DFT results

PdW4S8 (space group P63mc)
functional: r²SCAN
volume: 19 Å³/atom

ZnNiFe4O8 (space group R3m)
functional: r2SCAN+U shifted to the HSE06 gap
onset of direct absorption at 1 per μm: 3.38 eV
computed onset above band gap: 0.63 eV
onset of direct absorption at 10 per μm: 3.47 eV
direct absorption at 589 nm: 0.00 per μm
efficiency of an ideal solar cell 0.5 μm thick by direct absorption: 1.6 %

cobalt(III) chloride (space group R-3)
functional: G0W0+BSE
energy of the lowest bright exciton: 3.994 eV
onset of strong absorption (10 per μm): 3.995 eV
reflectance at 589 nm: 14.51 %
refractive index at 589 nm: 2.231

SiTe2 (space group P21/c)
functional: rVV10
lowest optical phonon at the zone centre (negative if imaginary): 38.91 cm⁻¹

SrTi(BO3)2 (space group R-3)
functional: r²SCAN
bulk over shear modulus: 2.21
longitudinal sound speed: 7.17 km/s
transverse sound speed: 3.81 km/s
mean sound speed: 4.26 km/s
Debye temperature: 566 K
minimum lattice thermal conductivity: 1.6 W/(m K)

La2Pt3ZnGe4 (space group P-4m2)
functional: r²SCAN
quadrupole coupling size (Zn): 9.65 MHz
highest NQR line (Zn): 2.89 MHz

Cs2RbAsF6 (space group Fm-3m), uniaxial strain ε = +1.6% along [110]
functional: HSE
lowest optical phonon at the zone centre (negative if imaginary): -80.76 cm⁻¹

Ba3Gd4O9 (space group R32)
functional: r²SCAN
elastic constant (C11): 179 GPa
elastic constant (C12): 86.9 GPa
elastic constant (C13): 57.9 GPa
elastic constant (C33): 193 GPa
elastic constant (C44): 34.0 GPa
elastic constant (C14): -2.0 GPa

Cu3LaAs2 (space group P-3m1)
functional: DFT-LDA
energy of formation: -0.5 eV/atom

La2Cu3Au (space group Fmmm)
functional: r²SCAN
reflectance (450 nm): 45 %
reflectance (550 nm): 52 %
reflectance (633 nm): 76 %
reflectance (650 nm): 77 %

Re2C (space group P63/mmc)
functional: BEEF-vdW
elastic constant C33: 926 GPa
elastic constant C44: 248 GPa
elastic constant C66: 250 GPa

Nb3FeRh2 (space group P4/mmm)
functional: r²SCAN
remark: doubtful
volume: 15 Å³/atom

LiSrMgSiN3 (space group C2/m)
functional: r²SCAN
net moment: 0.0 μB/atom

full-Heusler Co2MnGa, (111) plane strained biaxially by -1%
functional: N12
computed band gap: 0.0 eV
experiment: unstrained Co2MnGa (Fm-3m): band gap 0 eV (a metal, no gap)

Ta5Rh4Pt (110) (space group P4/mmm), 8.0 Å thick film
functional: r²SCAN
density of states within about 0.2 eV of the Fermi level: 0.905 states/eV per atom

chalcopyrite silver gallium selenide, interstitial gallium (Ga_i)
functional: HSE
remark: further charges may be stable
transition level above valence band (+1/0): 1.39 eV
transition level below conduction band (+1/0): 0.01 eV

CaAu2Ge (space group Cmcm)
functional: r²SCAN
colour CIELAB (L*): 75
colour CIELAB (a*): -2
colour CIELAB (b*): -6
colour CIELAB (C*): 7

SrZnB2O5 (space group C2)
functional: HSE
computed least direct gap: 6.05 eV

TaAlB4 (space group Immm)
functional: r²SCAN
shear modulus: 183 GPa
Young's modulus: 441 GPa
Poisson ratio: 0.21
density: 7.86 g/cm³
hydrostatic bulk modulus: 245 GPa
universal anisotropy index: 0.36

Li2AcAlO4 (space group I-42m)
functional: r2SCAN shifted to the HSE06 gap + SOC
onset of direct absorption at 1 per μm: 5.92 eV
computed onset above band gap: 0.25 eV
onset of direct absorption at 10 per μm: 6.91 eV
direct absorption at 589 nm: 0.00 per μm
efficiency of an ideal solar cell 0.5 μm thick by direct absorption: 0.0 %

BaRhSbO6 (space group P312)
functional: SevenNet-0+D3(BJ) (machine-learned potential)
energy of formation: -1.6 eV/atom

Zn5Se4S (space group P3m1)
functional: r²SCAN
elastic constant (C11): 110 GPa
elastic constant (C12): 50.4 GPa
elastic constant (C13): 38.1 GPa
elastic constant (C33): 131 GPa
elastic constant (C44): 25.4 GPa
elastic constant (C14): -0.3 GPa

SrHfAs2 (space group R-3m)
functional: r²SCAN
remark: metallic, and in good metals electrons carry most of the heat
bulk over shear modulus: 1.47
longitudinal sound speed: 4.50 km/s
transverse sound speed: 2.69 km/s
mean sound speed: 2.98 km/s
Debye temperature: 304 K
minimum lattice thermal conductivity: 0.65 W/(m K)

CrUF6 (space group C2/m)
functional: r2SCAN+U
other spins edge below the valence band top: 5.28 eV
other spins edge above the conduction band bottom: 0.94 eV

NbNiTe5 (space group Cmcm)
functional: r2SCAN + SOC
remark: The undoped crystal's own electrons and holes change the coefficient by 10 μV/K or more up to 10²¹ per cm³ at 300 K, up to 10²¹ at 600 K and up to 10²¹ at 900 K, and the second set's often at heavier doping and lower temperature too. Those values, of which some even have their sign reversed, hang on the overlap, and on giving electrons and holes the same relaxation time. r2SCAN can close a real gap. HSE06 gives these bands no gap
undoped Seebeck coefficient (c, 300 K): -8 μV/K
undoped Seebeck coefficient (c, 600 K): -17 μV/K
undoped Seebeck coefficient (c, 900 K): -31 μV/K

Li2Ca (110) (space group Fd-3m), top layer Li, then LiCa
functional: r²SCAN
work function: 2.9 eV

Cs2Hg3I8 (space group Cm)
functional: GGA-PBEsol
energy of formation: -0.7 eV/atom

Bi2Al4O9 (010) [Pbam] covered by TiTe2 (0001) [P-3m1]
functional: r2SCAN+rVV10 with HSE06 band edges
remark: this method failed a lab check: a barrier's change between two metals on one substrate
electron barrier: 2.32 eV
hole barrier: 1.54 eV

MgCuP (space group Pnma), promethium dopant on a copper site (Pm_Cu)
functional: r2SCAN with HSE06 band edges
remark: further charges may be stable
unpaired electrons outside 4f shells (charge +2): 0.00
unpaired electrons outside 4f shells (charge +1): 1
unpaired electrons outside 4f shells (charge 0): 0.00

YBiMg2O6 (space group R3), absolute temperature 300 K
functional: r²SCAN
cubic forces at classical thermal displacements percent of harmonic: 15
four phonon percent of heat carrying phonons scattering: 3
tunnelling percent of conductivity: 3

Rb5Li6B11O22 (space group C2)
functional: r²SCAN
remark: signs depend on the cell's orientation
electrons' part of the Pockels coefficient (r41): 0.05 pm/V
electrons' part of the Pockels coefficient (r12): 0.09 pm/V
electrons' part of the Pockels coefficient (r52): 0.05 pm/V
electrons' part of the Pockels coefficient (r61): 0.09 pm/V
electrons' part of the Pockels coefficient (r22): -0.14 pm/V
electrons' part of the Pockels coefficient (r43): 0.07 pm/V

Zn3Al2S6 (space group R3), hole carriers
functional: r2SCAN + SOC
Seebeck coefficient at 900 K (doping 1e+18 per cm³): 738 μV/K
Seebeck coefficient at 900 K (doping 1e+19 per cm³): 539 μV/K
Seebeck coefficient at 900 K (doping 1e+20 per cm³): 342 μV/K
Seebeck coefficient at 900 K (doping 1e+21 per cm³): 152 μV/K